Computed values

Formula  Symmetry  Case  Theory  Remark  Result  experimental value
K3Ce3PaSe8  R-3m  -  r2SCAN+rVV10  -  energy above the convex hull 23 meV per atom; cohesive energy (E_coh) 4.89 eV/atom; mass density 4.71 g/cm^3; formation energy with SOC -1.932 eV/atom  -
ordered Cs1.5Rb0.5CrO4  P-3m1, no. 164  -  DFT (r2SCAN)  -  mh* (ab plane) 14 m0; c-axis hole effective mass 6.4 m0  -
Cu5O5N(001) surface  P-1, no. 2  -  r2SCAN+U+rVV10  -  surface ionisation energy 5.10 eV  -
Zr3NbSb2As2  P-6m2, no. 187  -  DFT (r2SCAN)  -  mass density 7.242 g/cm^3; average nearest-neighbour interatomic distance 2.723 Å; cell parameter a 3.920 Å; c-axis length 26.19 Å; mean distance between the niobium site and the 6 closest atoms 2.743 Å  -
Na2SrGeS4  R3c, no. 161  -  vdW-DF2  -  cell parameter a 24.105 Å; c-axis length 7.117 Å  a = 23.543, c = 6.946 Å (296 K, diffraction)
Sr3CaHf4O12  Pm  holes  HSE06 with spin–orbit coupling  -  S (300 K, doping 1e+18 cm⁻³) 712 μV/K; S (300 K, doping 1e+19 cm⁻³) 514 μV/K; S (300 K, doping 1e+20 cm⁻³) 326 μV/K; S (300 K, doping 1e+21 cm⁻³) 167 μV/K  -
Fe2Pd  Fd-3m, no. 227  -  DFT (r2SCAN)  -  wavelength at the reflectance minimum 630 nm; reflectivity at the bottom of the spectral dip 51 %  -
Ag2ZnSiTe4  I-4, no. 82  temperature: 300, mass of: Ag, mass: 63.5  Boltzmann equation in r2SCAN, with Ag's mass set to 63.5  -  coherence fraction κC/(κP + κC) at room temperature from r2SCAN BTE calculations with one element's mass modified 6.07 %; four-phonon contribution to the total scattering rate of heat-carrying phonons at room temperature with one element's mass modified (BTE, r2SCAN) 23.4 %; phonon MFP at 50% κL accumulation at room temperature from the r2SCAN BTE with the atomic mass of one element modified 49.3 nm; lattice thermal conductivity along the a axis at room temperature from the Boltzmann transport equation in r2SCAN with the atomic mass of one element changed 1.68 W/mK; b-axis lattice thermal conductivity at room temperature (BTE, r2SCAN) with the atomic mass of one element changed 1.68 W/mK; κL along c at room temperature (r2SCAN BTE, mass of one atomic species changed) 1.59 W/mK  -
largely disordered MoY gate electrode on amorphous ZrO2, interfacial oxygen 2 nm⁻²  -  -  DFT (r2SCAN)  a learned potential made the glass  vacuum work function of the separated metal slab 3.122 eV; work of separation with slabs frozen at the interface geometry 4.256 J m-2  -
Cs2ErInBr6  C2/c  -  hybrid DFT (HSE06)  4f levels left out  computed E_gap 4.17 eV  -
TaRuNiZn  F-43m, no. 216  -  DFT (r2SCAN)  -  ΔEf -0.28 eV/atom  -
pyrite-type zinc diselenide  -  -  DFT-LDA  -  volume per atom 19.6 Å^3/atom  -
Ca3Ni2Sn4  C2/m  (010) surface, 9.1 Å film  DFT (r2SCAN)  -  average nearest-neighbour interatomic distance 2.690 Å; separation of the film's two opposite outermost atomic planes 7.391 Å; shortest interatomic distance d_min 2.426 Å  -
Co3Ni(10-10) surface  P63/mmc, no. 194  slab: large  DFT (r2SCAN)  -  C adsorption energy (r2SCAN) 2.06 eV; O adsorption energy (r2SCAN) -0.21 eV; r²SCAN adsorption energy difference ΔE_C* − ΔE_O* 2.27 eV  -
zirconium tritelluride  P21/m, no. 11  -  DFT-LDA  -  volume per atom 27.8 Å^3/atom  volume = 28.95 Å³/atom (293 K, diffraction)
diarsenic triselenide  C2/m, no. 12  Se(3d) photoemission peak, reference: 2H-NbSe2, in space group 194  DFT (r2SCAN)  -  BE relative to the VBM 53.61 eV; shift in binding energy 0.51 eV; core-level binding energy shift due to initial-state effects 0.50 eV; relaxation contribution to the binding energy shift 0.00 eV  -
double perovskite lanthanum magnesium titanate  -  Ti-site vacancy, defect formation energy minimized over growth conditions  r2SCAN with HSE06 band edges  further charges may be stable  E_form at the VBM (q = +3) 2.70 eV; E_form at the VBM (q = +2) 3.78 eV; E_form at the VBM (q = 0) 6.13 eV; E_form at the VBM (q = -2) 9.08 eV; E_form at the VBM (q = -3) 10.56 eV; E_form at the VBM (q = -4) 12.22 eV  -
LaTa2O6  C2/m, no. 12  -  DFT (r2SCAN)  -  modulus of the tantalum nuclear quadrupole coupling e²Qq/h 1185 MHz; highest pure quadrupole resonance frequency of tantalum 242 MHz  -
Ag2PdO2  Immm, no. 71  -  DFT (PBEsol)  -  computed E_gap 0.00 eV  -
Zr9Ir7In14  Fm-3m, no. 225  -  DFT (r2SCAN)  -  rigidity modulus 52.7 GPa; Young's modulus E 137 GPa; Poisson's ratio 0.30; mass density 9.99 g/cm^3; bulk modulus B 116 GPa; A^U 0.01  -
Y4Pt2Ga5  P2/m, no. 10  -  DFT (r2SCAN)  -  ΔEf -0.84 eV/atom  -
Na2TlInCl6  R3  -  r2SCAN+rVV10  -  distance between the nearest indium and chlorine atoms 2.52 Å; distance between the nearest sodium and chlorine atoms 2.72 Å; distance between the nearest thallium and chlorine atoms 3.03 Å  -
tetragonal Ca4As2O(001)/CsCl-type TlCl(110) heterostructure, lattice match 2  -  -  r2SCAN+rVV10 with HSE06 band edges  -  band offset VBM(film) − VBM(substrate) 1.14 eV; band offset CBM(film) − CBM(substrate) 0.734 eV  -
GeSi3C4  P-4m2  -1.5% uniaxial strain along [001]  HISS  -  computed lowest direct bandgap 2.765 eV  -